Calculated properties

Task: estimate the PET-OMAD-S (machine-learned potential) result for Ba₃SrS₄ (Pm3̄m, #221).
Answer: αV/3 (300 K) 15.42 ppm/°C, Grüneisen constant γ at 300 K 1.624, isobaric heat capacity Cp at T = 300 K 196.32 J/(mol K) and entropy (298.15 K) 314.64 J/(mol K)

Q: What does PET-OMAD-S (machine-learned potential) give for AlB2-type HfB2 (P6/mmm)?
A: The αV/3 (300 K) is 4.865 ppm/°C, the Grüneisen constant γ at 300 K is 1.149, the isobaric heat capacity Cp at T = 300 K is 50.58 J/(mol K) and the entropy (298.15 K) is 45.63 J/(mol K).
Experiment gives it a linear thermal expansion coefficient of 6.3 10⁻⁶/K (300 to 1300 K), a heat capacity of 11.89 cal/(mol K) (293 K) and a standard entropy of 10.2 cal/(mol K) (298 K).

Task: estimate the PET-OMAD-S (machine-learned potential) result for B1 tantalum(IV) carbide (TaC) (at a pressure of 5 GPa).
Answer: αV/3 (300 K) 6.113 ppm/°C, Grüneisen constant γ at 300 K 2.144, isobaric heat capacity Cp at T = 300 K 36.76 J/(mol K) and entropy (298.15 K) 46.14 J/(mol K)
When TaC (B1, Fm-3m) at ambient pressure is measured, the standard entropy is 42.4 J/(mol K) (298 K). When TaC (Fm-3m) at ambient pressure is measured, the linear thermal expansion coefficient is 6.3 10⁻⁶/K (mean) and the heat capacity is 8.79 cal/(mol K) (298 K).

Q: What does DFT (PBE) give for rock-salt ZnO (Fm-3m)?
A: The αV/3 (300 K) is 16.30 ppm/°C, the Grüneisen constant γ at 300 K is 2.301, the isobaric heat capacity Cp at T = 300 K is 45.16 J/(mol K) and the entropy (298.15 K) is 50.72 J/(mol K).
When ZnO (Fm-3m) is measured, the linear thermal expansion coefficient is 15.9 10⁻⁶/K (nanostructure, 298 K, X-ray powder diffraction). When ZnO (P63mc) is measured, the Grüneisen parameter is 0.81 and the standard entropy is 44 J/(mol K) (298 K). When ZnO (zincite, P63mc) is measured, the heat capacity is 40 J/(mol K).

Task: estimate the DFT (PBEsol) result for rock-salt cadmium monoxide (CdO) (at a pressure of 6 GPa).
Answer: αV/3 (300 K) 9.632 ppm/°C, Grüneisen constant γ at 300 K 1.739, isobaric heat capacity Cp at T = 300 K 44.62 J/(mol K) and entropy (298.15 K) 54.26 J/(mol K)
In experiments on CdO (Fm-3m) at ambient pressure, the heat capacity is 43.43 J/(mol K). In experiments on CdO (NaCl type, Fm-3m), the linear thermal expansion coefficient is 13.2 10⁻⁶/K (mean coefficient on heating, labelled alpha-1000). In experiments on CdO (cubic, Fm-3m) at ambient pressure, the standard entropy is 55 J/(mol K).

Task: estimate the DFT-LDA result for zinc telluride (ZnTe).
Answer: αV/3 (300 K) 7.618 ppm/°C, Grüneisen constant γ at 300 K 0.867, isobaric heat capacity Cp at T = 300 K 48.22 J/(mol K) and entropy (298.15 K) 80.04 J/(mol K)
As measured, it has a linear thermal expansion coefficient of 8.2 10⁻⁶/K (300 K), a Grüneisen parameter of 0.07 (zincblende, low-temperature limit, from thermal expansion), a heat capacity of 49.7 J/(mol K) (298 K, experimental value from handbooks) and a standard entropy of 78.2 J/(mol K) (298 K).

Q: What does PET-OMAD-S (machine-learned potential) give for B2 AuZn?
A: The αV/3 (300 K) is 22.94 ppm/°C, the Grüneisen constant γ at 300 K is 3.385, the isobaric heat capacity Cp at T = 300 K is 52.08 J/(mol K) and the entropy (298.15 K) is 94.66 J/(mol K).
When AuZn (Pm-3m) is measured, the linear thermal expansion coefficient is 19.9 10⁻⁶/K (298 K) and the heat capacity is 52.6 J/(mol K) (298 K).

Task: estimate the DFT (PBEsol) result for SrCa₃F₈ (Pm3̄m, #221).
Answer: αV/3 (300 K) 18.79 ppm/°C, Grüneisen constant γ at 300 K 1.795, isobaric heat capacity Cp at T = 300 K 273.6 J/(mol K) and entropy (298.15 K) 291.5 J/(mol K)